Calculated properties

According to r2SCAN+rVV10, Cs₂NaYbI₆ (cesium sodium ytterbium iodide) (Fm3̄m, #225) has a density of electronic states at εF of 0.63 per eV per atom. At the r2SCAN+rVV10 level, face-centered cubic Pt (100) on top of B1 LiF (100) shows a shortest interatomic distance across the interface of 2.78 Å and an interface dipole barrier of 1.29 eV. At the r2SCAN+rVV10 level, bismuth chloride (Pnma, #62) shows a volume per atom of 26.0 Å3/atom. Measurements on BiCl3 (Pna21) find a volume of 27.58 Å³/atom (diffraction). At the r²SCAN level, Nb3O8 (Pmma) shows an enthalpy of formation of -2.65 eV atom⁻¹.